Computed values

We ran r2SCAN on Na₄Ca₄La₂O₉ (Cmmm) and found that its ρ is 3.88 g cm⁻³, its energy above the lowest-energy combination of other phases is 12 meV/atom and its energy of cohesion is 5.20 eV atom⁻¹.
As measured, Fe2O3 (R-3c) has a volume of 10.06 Å³/atom (diffraction). When α-Fe2O3 (R-3c) is calculated with HSE06, the V/N is 10.0 Å³/atom.
We ran PBE on YLiGe (P6₃mc) and found that its V/N is 20.2 Å³/atom.
We ran r2SCAN on CaIrAs (P2₁3) and found that its min. plasma freq. over all directions is 2.67 eV, its ħω_p (largest principal component) is 2.67 eV, its root mean square Fermi velocity is 5.42 10⁵ m/s, its resistivity scaling figure of merit ρ_0 × λ is 37.4 10⁻¹⁶ Ω m², its ρ_0λ along the optimal transport axis is 37.4 10⁻¹⁶ Ω m² and its ρλ along the worst axis is 37.4 10⁻¹⁶ Ω m².